1. WAl2O6 in P312, trigonal: HSE06 theoretical E_gap 3.96 eV
2. Na3GaP2 in Ibam: HSE06 theoretical E_gap 1.84 eV
3. CuIrNb2 in Pmm2, orthorhombic, at the lattice parameters of Mo2IrCu: RPBE theoretical E_gap 0.00 eV
4. CaLu2ZrN4 in Fmm2: HSE06 theoretical E_gap 1.55 eV
5. FeMn2Li3O6 in C2/m, monoclinic: r2SCAN+U+rVV10 theoretical E_gap 0.91 eV
6. NaCl-type CsI: HSE06@PBE theoretical E_gap 4.94 eV [experimental value: CsI (phase not stated): band gap 6.2 eV (Tl-activated, approximate)]
7. cubic Ba2BiTaO6 in Fm-3m: HSE06@PBE theoretical E_gap 3.87 eV [experimental value: Ba2BiTaO6 (R-3): band gap 3.2 eV (film, 40 nm, optical absorption)]
8. luzonite-type AlGa3As4: HSE06@PBE theoretical E_gap 1.56 eV [experimental value: Ga0.75Al0.25As (alloy, F-43m): band gap 1.81 eV (film, 300 K, direct, reflectivity)]
9. TaCuS2 in R3m, rhombohedral: HSE06 with spin-orbit coupling theoretical E_gap 0.24 eV
10. GaAs, (001) biaxial strain, ε = -3%: GW (G0W0 from PBE) theoretical E_gap 1.46 eV [experimental value: unstrained GaAs (F-43m): band gap 1.42 eV (300 K, bulk)]
11. CsCl-type InRh: PBEsol theoretical E_gap 0.00 eV
12. VInO4 in I41/amd, tetragonal: PBEsol theoretical E_gap 2.57 eV
13. CaGa2N2 in P63/mmc, start: r²SCAN: GW (G0W0 from r2SCAN) theoretical E_gap 2.48 eV
14. MgB2H8 in I-4m2, tetragonal: evGW0 theoretical E_gap 10.83 eV
15. Pt3Fe2Na in P6/mmm, hexagonal: r²SCAN theoretical E_gap 0.00 eV
16. monticellite (MgCaSiO4) in Pnma, orthorhombic: DD-r2SCANH theoretical E_gap 8.66 eV
17. AlBaSi3 in I4mm, tetragonal: r²SCAN theoretical E_gap 0.00 eV
18. AgBiSe2 in Fdd2: HSE06 theoretical E_gap 0.78 eV [experimental value: AgBiSe2 (P-3m1): band gap 0.6 eV (at an unstated temperature)]
19. FeO in C2/c, monoclinic: HSE06 theoretical E_gap 2.29 eV
20. BaTe2O6 in Cmcm, orthorhombic: PBE theoretical E_gap 1.09 eV
21. AlBN2 in R3m, rhombohedral, (0001) biaxial strain, ε = +1.6%: GW (G0W0 from PBE) theoretical E_gap 4.66 eV
22. CaCl2F8 in P4/mcc, tetragonal: HSE06 theoretical E_gap 5.29 eV
23. In3AlP4 in P-43m, cubic: HSE06@PBE theoretical E_gap 1.98 eV [experimental value: In3AlP4 (alloy, P63mc): band gap 2.05 eV (nanostructure, 300 K, cathodoluminescence)]
24. wurtzite AlN in P63mc, +2% biaxial strain in the (0001) plane: PBEsol+D3 theoretical E_gap 3.71 eV [experimental value: unstrained AlN (P63mc): band gap 6.1 eV]
25. CrAuS2 in R-3m, rhombohedral: HSE06 theoretical E_gap 1.86 eV
26. Ti2TaSn in P42/mmc: PBE theoretical E_gap 0.00 eV
27. galena (PbS) in Fm-3m, -1.5% biaxial strain in the (001) plane: GW (G0W0 from PBE) theoretical E_gap 0.56 eV [experimental value: unstrained PbS (Fm-3m): band gap 0.4 eV (298 K)]
28. Ag5SbS4 in Cmc21: DD-r2SCANH with spin-orbit coupling theoretical E_gap 1.65 eV [experimental value: band gap 1.6 eV (stephanite)]
29. CuRbO in I4/mmm, tetragonal: DD-r2SCANH with spin-orbit coupling theoretical E_gap 3.90 eV
30. chalcopyrite ZnGeAs2: DD-RSH-CAM with spin-orbit coupling theoretical E_gap 1.18 eV [experimental value: band gap 1.15 eV]
31. MgSe in P42/mnm, tetragonal: DD-r2SCANH with spin-orbit coupling theoretical E_gap 4.59 eV [experimental value: MgSe (zinc blende, F-43m): band gap 4.05 eV (300 K)]
32. BaAl3Ge in I4mm: r2SCAN+rVV10 theoretical E_gap 0.00 eV